Simulation summary

Q: What does r2SCAN+rVV10 give for lithium vanadium sulfide (Li3VS4) [P-43m, no. 215]?
A: The volume is 25.3 Å³ per atom.

Q: What does r2SCAN+U give for cesium iron chromium oxide (CsFeCr2O8) [C2/m, no. 12]?
A: The volume is 17.0 Å³ per atom.

Task: estimate the r²SCAN result for the Ti-Au-Ga compound Ti2AuGa3 [Imm2, no. 44].
Answer: volume 15.9 Å³ per atom

Q: What does r2SCAN+rVV10 give for CdOI2 [P21/c, no. 14]?
A: The volume is 30.9 Å³ per atom.

Q: What does r2SCAN+rVV10 give for strontium bismuth phosphide (Sr3BiP) [Pm-3m, no. 221]?
A: The volume is 37.6 Å³ per atom.

Q: What does PBEsol give for Sc5HfCu4 [P4/mmm]?
A: The volume is 17.6 Å³ per atom.

Task: estimate the r²SCAN result for zinc platinum oxide (Zn2Pt3O8) [C2/m, no. 12].
Answer: volume 11.6 Å³ per atom

Task: estimate the PBEsol result for BiLa2Rb4SbF16 [P1, no. 1].
Answer: volume 16.5 Å³ per atom

Task: estimate the r2SCAN+rVV10 result for HgAg2SiTe4 [I-4, no. 82].
Answer: volume 31.0 Å³ per atom

Task: estimate the HSE06+D3(BJ) result for C10Br8N2 [P21/c] (at 2 GPa).
Answer: volume 18.1 Å³ per atom

Task: estimate the SCAN+rVV10 result for BiSBr [P21/m] (+1.6% biaxial strain in the (100) plane).
Answer: volume 30.4 Å³ per atom
In the lab, unstrained BiSBr (Pnma) shows a volume of 26.00 Å³/atom (diffraction).

Q: What does PBEsol give for Mo2IrCo2Pt3 [Pmm2]?
A: The volume is 13.9 Å³ per atom.

Task: estimate the r2SCAN+rVV10 result for C13H17N3O4 [P-1, no. 2].
Answer: volume 8.8 Å³ per atom

Task: estimate the SevenNet-0 (machine-learned potential) result for the Co-Ag-Al compound CoAgAl6 [R3m, no. 160].
Answer: volume 15.8 Å³ per atom

Q: What does r2SCAN+rVV10 give for AlIn2LiSb2Te2 [P-4m2, no. 115]?
A: The volume is 32.1 Å³ per atom.

Task: estimate the LAK result for LaNi2Si2 [I4/mmm].
Answer: volume 16.7 Å³ per atom

Task: estimate the MACE-MPA-0 (machine-learned potential) result for Ta2SnO6 [C2/c].
Answer: volume 13.4 Å³ per atom
As measured, Ta2SnO6 (Cc) has a volume of 12.85 Å³/atom (diffraction).

Q: What does r²SCAN give for rubidium mercury oxide (Rb2HgO2) [I4/mmm, no. 139]?
A: The volume is 24.4 Å³ per atom.
In the lab, it shows a volume of 24.39 Å³/atom (diffraction).

Q: What does r²SCAN give for the V-Pd-Ga compound VPdGa2 [P4/mmm, no. 123]?
A: The volume is 14.4 Å³ per atom.

Q: What does PBEsol give for Hf2RhCu3Al2 [P3m1]?
A: The volume is 15.2 Å³ per atom.

Task: estimate the SG4 result for the Hf-Co compound Hf2Co [I4/mcm, no. 140].
Answer: volume 17.4 Å³ per atom

Task: estimate the PBEsol result for cubic perovskite NbBaO3 [Pm-3m, no. 221].
Answer: volume 13.6 Å³ per atom
Experiment gives NbBaO3 (Pm-3m) a volume of 13.18 Å³/atom (diffraction).

Q: What does r²SCAN give for a random solid solution of Y0.125Al1.875O3 [R-3c, no. 167]?
A: The volume is 8.8 Å³ per atom.

Task: estimate the GFN1-xTB (tight binding) result for GaAl3In2As4P2 [Cm, no. 8] (external pressure of 4 GPa).
Answer: volume 21.8 Å³ per atom